K2Ti4O9 (C2/m); DFT-r2SCAN; vibrational free energy (50 K): 67 meV/atom; vibrational free energy (100 K): 66 meV/atom; vibrational free energy (200 K): 57 meV/atom; vibrational free energy (298 K): 40 meV/atom; vibrational free energy (600 K): -46 meV/atom; vibrational free energy (1000 K): -216 meV/atom
BaGeTeO6 (P-6c2), Ni_Te; DFT-HSE06 (remark: further charges may be stable); transition level above valence band (+1/0): 0.85 eV; transition level below conduction band (+1/0): 4.10 eV; transition level above valence band (0/-1): 1.39 eV; transition level below conduction band (0/-1): 3.56 eV; transition level above valence band (-1/-2): 2.12 eV; transition level below conduction band (-1/-2): 2.82 eV
ZrWSe3Te (P3m1); r2SCAN+rVV10; volume: 24 Å³/atom
CdSbO2Br (Cmcm); DFT-r2SCAN; magnetic moment: 0.0 μB/atom
NbCo2Cu (Fm-3m), on the lattice of NbCo2Al; LAK; calculated band gap: 0.0 eV
MoSSe/MoxW1−xSe2 (x = 0.5) heterobilayer; r2SCAN+rVV10; binding energy: 17.5 meV/Å²; spacing: 3.54 Å; interface dipole: -0.0146 eV
strontium calcium oxide Sr5CaO6 (C2/m), electrons in the conduction band; HSE06 + SOC; Seebeck coefficient at 300 K (doping 1e+18 per cm³): -516 μV/K; Seebeck coefficient at 300 K (doping 1e+19 per cm³): -320 μV/K; Seebeck coefficient at 300 K (doping 1e+20 per cm³): -141 μV/K; Seebeck coefficient at 300 K (doping 1e+21 per cm³): -35 μV/K
La2IrZn3 (Cm); DFT-r2SCAN; interband ε2 (0.5 eV): 92; interband ε2 (0.75 eV): 62; interband ε2 (1 eV): 43; interband ε2 (1.25 eV): 32; interband ε2 (1.5 eV): 25; interband ε2 (2 eV): 17
strontium neptunium vanadium oxide Sr2NpVO6 (P21/c); DFT-r2SCAN; nearest neighbours (V–O): 1.97 Å; nearest neighbours (Np–O): 2.10 Å; nearest neighbours (Sr–O): 2.54 Å
calcium zirconium lead oxide CaZrPb2O6 (F-43m); revM11; calculated band gap: 9.6 eV
Ag2Mn3(P2O7)2 (P-1); r2SCAN+U; magnetic moment: 0.0 μB/atom
gray arsenic (R-3m); MS2; isotropic shear modulus: 39.5 GPa; isotropic Young's modulus: 93.9 GPa; isotropic Poisson's ratio: 0.189; elastic constant C11: 147 GPa; elastic constant C12: 45.7 GPa; elastic constant C13: 28.2 GPa [experimental value: Young's modulus 39 GPa, C11 123.6 GPa (295 K, quoted from Pace et al.), C12 19.7 GPa (α-As), C13 64.3 GPa (trigonal, single crystal, 298 K)]